First-principles data

Crystal & Space group & Case & Theory & Remark & Result & lab value \\
\hline
MgCd$_{5}$S$_{6}$ & No. 12 & - & r2SCAN & - & ρ$_{calc}$ 5.419 g/cm3; ⟨d$_{NN}$⟩ 2.673 Å; lattice parameter a 6.638 Å; lattice constant b 11.49 Å; cell length c 6.636 Å; cell angle beta (conventional cell) 109.5 deg & - \\
Cd$_{2}$MgO$_{3}$(100) surface & No. 36 & 15.8 Å thick layer & HSE06 & - & surface energy per unit area 0.90 J/m^2 & - \\
FeLi$_{2}$GeO$_{4}$ & No. 31 & - & HSE06 & - & computed minimum direct band gap 2.77 eV & - \\
B$_{2}$AsP & No. 115 & - & r2SCAN shifted to the HSE06 gap & - & computed blueshift of the absorption onset from the bandgap 1.68 eV; direct absorption onset at α = 10 μm⁻¹ 4.15 eV; direct-transition absorption coefficient α(589 nm) 0.12 per μm; theoretical maximum power conversion efficiency of a 0.5 μm thick solar cell from direct absorption 6.4 % & - \\
gamma''-Ni$_{3}$Nb & - & ε_[001] = -1%, uniaxial & r2SCAN & - & lowest optical-branch frequency at the BZ center (negative for an imaginary mode) 185.4 1/cm & - \\
MoLa$_{6}$O$_{12}$ & No. 148 & substitutional Zr on the La site & r2SCAN with HSE06 band edges & further charges may be stable & emission FWHM at 300 K for hole capture in charge state 0 0.62 eV & - \\
ZnPtRh & No. 8 & - & r2SCAN & - & width of the hyperbolic frequency range 0.00 eV; average interband contribution to Im(ε) in the 800–2500 nm range 57 & - \\
inverse spinel In$_{2}$NiS$_{4}$ & No. 74 & - & r2SCAN & - & electric field gradient V$_{zz}$ at Ni -0.31 ×10²¹ V/m²; Ni quadrupolar asymmetry parameter η$_{Q}$ 0.20; abs(C$_{Q}$) for Ni 1.20 MHz; highest pure quadrupole resonance frequency of nickel 0.602 MHz & - \\
Ti$_{2}$Se & No. 194 & - & r2SCAN+SOC & - & average volume per atom 17.5 A^3/atom & Ti2Se (Pnnm): volume 16.46 Å³/atom (diffraction) \\
SnMnS$_{2}$ & No. 6 & - & r2SCAN+rVV10 & - & net magnetic moment μ 0.00 μB/atom & - \\
Zr4AgC2Bi & P-6m2 & - & SOGGA & - & R(589 nm) 49.83 %; real refractive index (589 nm) 2.719; 589 nm extinction coefficient 2.801; real refractive index (193 nm) 1.677; 193 nm extinction coefficient 2.398 & - \\
K$_{2}$Rb$_{3}$AtO$_{6}$ & No. 12 & - & r2SCAN & - & E$_{hull}$ 0.0 meV per atom; ρ$_{calc}$ 4.62 g/cm3; ΔH$_{f}$ (incl. SOC) -1.186 eV per atom & - \\
AgLa$_{2}$Ca & No. 71 & - & r2SCAN & - & abs(C$_{Q}$) for La 92.5 MHz; highest pure quadrupole resonance frequency of lanthanum 19.7 MHz; electric field gradient V$_{zz}$ at Ag -5.05 ×10²¹ V/m²; Ag quadrupolar asymmetry parameter η$_{Q}$ 0.04 & - \\
Sn$_{2}$MnLi$_{4}$Se$_{7}$ & No. 9 & - & r2SCAN+rVV10 & - & net magnetic moment μ 0.00 μB/atom & - \\
C8H14N4OS & P-1 & - & r2SCAN+rVV10 & - & computed E$_{g}$ 3.12 eV & - \\
RhF$_{2}$ & No. 14 & - & HSE06 fit to orders, Monte Carlo & classical, and 35 K with the quantum factor & T_N (HSE06, fit to magnetic configurations) 12 K & - \\